{"compound": "HfZr₃Si₂", "space_group": "Fmm2", "method": "DFT-r2SCAN", "mean Bader charge (Hf) [e]": 0.59, "mean Bader charge (Zr) [e]": 0.91, "mean Bader charge (Si) [e]": -1.66}
{"compound": "Y8CuZn2", "space_group": "C2/m", "method": "DFT-r2SCAN", "electrons per atom (filled shells, Y 4d)": 2.2, "band centre from the Fermi level (filled shells, Y 4d) [eV]": -1.27, "electrons per atom (filled shells, Cu 3d)": 9.7, "band centre from the Fermi level (filled shells, Cu 3d) [eV]": -3.07, "electrons per atom (filled shells, Zn 3d)": 9.9, "band centre from the Fermi level (filled shells, Zn 3d) [eV]": -7.27}
{"compound": "Tl2Ag2HgZn3As4Se12", "space_group": "C2", "method": "DFT-r2SCAN", "density [g/cm³]": 5.91, "energy above competing phases [meV/atom]": -4, "cohesive energy [eV/atom]": 2.75}
{"compound": "ScMg₂Ga₆", "space_group": "P6/mmm", "method": "DFT-r2SCAN", "shear modulus [GPa]": 24.5, "Young's modulus [GPa]": 65.9, "Poisson ratio": 0.34, "density [g/cm³]": 5.32, "hydrostatic bulk modulus [GPa]": 68.7, "universal anisotropy index": 0.41}
{"compound": "SrNiIn₄", "space_group": "Cmcm", "method": "r2SCAN+rVV10", "density [g/cm³]": 7.27, "energy above competing phases [meV/atom]": 11, "cohesive energy [eV/atom]": 3.31, "states at Fermi level [per eV per atom]": 0.36}
{"compound": "Mg₆Ag₅Ga", "space_group": "Cmmm", "method": "DFT-r2SCAN", "permittivity at 633 nm (ε1)": -26, "permittivity at 633 nm (ε2)": 19}
{"compound": "Hf₂ZrGa₃", "space_group": "Cmmm", "method": "OFR2", "energy of formation [eV/atom]": -0.5}
{"compound": "Cu₃Mn₅Cl₁₆", "space_group": "Cm", "method": "r2SCAN+U", "mean Bader basin volume (Cu) [Å³]": 10.8, "mean Bader basin volume (Mn) [Å³]": 11.2, "mean Bader basin volume (Cl) [Å³]": 27.7}
{"compound": "ZrSnSe₂Te₂", "space_group": "P3m1", "method": "SCAN+rVV10", "calculated band gap [eV]": 0.0}
{"compound": "keatite (silica)", "system": "uniaxially strained by +1.5% along [001], zero transverse strain", "method": "DFT-HSE06", "calculated smallest direct gap [eV]": 7.463, "lab value": "unstrained SiO2 (P42/mnm): optical gap = 8.75 eV (single crystal, 290 K, optical absorption threshold)"}
{"compound": "Na2Cu2ZrSe4", "space_group": "C2/m", "method": "DFT-PBEsol", "lowest optical phonon at the zone centre (negative if imaginary) [cm⁻¹]": 50.22}
{"compound": "Sc4Co3Ru", "space_group": "P4/mmm", "method": "DFT-r2SCAN", "width of the hyperbolic range of photon energy [eV]": 0.00, "chroma C*": 2, "lightness L*": 75, "redness a*": -2, "yellowness b*": 1, "least plasma energy over polarisations [eV]": 1.89}